First-principles data

r2SCAN+rVV10 gives Al2CaSe4 (space group #66) a cell volume per atom of 24.9 Å^3/atom. r²SCAN gives ZnAgTi (space group #129) a cell volume per atom of 16.1 Å^3/atom. r²SCAN gives Co5SrP3 (space group #63) a cell volume per atom of 13.1 Å^3/atom. PBEsol predicts that InKCs2Cl4 (space group #8) has a cell volume per atom of 36.5 Å^3/atom. r2SCAN+rVV10 gives TlSbSeS (space group #2) a cell volume per atom of 28.2 Å^3/atom. r²SCAN gives MgAg2In3 (space group P-4m2) a cell volume per atom of 23.4 Å^3/atom. PET-OMat-S (machine-learned potential) gives ordered InAs0.25Sb0.75 (space group #156) a cell volume per atom of 34.8 Å^3/atom. r2SCAN+rVV10 predicts that PdS2Br6 (space group P-1) (at 2 GPa) has a cell volume per atom of 25.7 Å^3/atom. r²SCAN predicts that CaHfTeO6 (space group P312) has a cell volume per atom of 13.6 Å^3/atom. r2SCAN+rVV10 predicts that SnTi2O6 (space group #113) has a cell volume per atom of 10.9 Å^3/atom. r2SCAN+D3(BJ) predicts that Pt3TeS3Se2 (space group #156) (-1% biaxial strain in the (0001) plane) has a cell volume per atom of 20.1 Å^3/atom. r²SCAN predicts that Pd3Si4 (space group #12) (+1% biaxial strain in the (100) plane) has a cell volume per atom of 15.9 Å^3/atom. r2SCAN+rVV10 gives ordered ZrBr0.5Cl2.5 (space group #38) a cell volume per atom of 27.2 Å^3/atom. r2SCAN+U predicts that Ba5Cr5O14 (space group C2/m) has a cell volume per atom of 14.2 Å^3/atom. vdW-DF-cx gives VInO4 (space group #63) a cell volume per atom of 13.5 Å^3/atom. Measurements on it find a volume of 13.53 Å³/atom (diffraction). r2SCAN+U gives VZrSr2O6 (space group #2) a cell volume per atom of 12.7 Å^3/atom.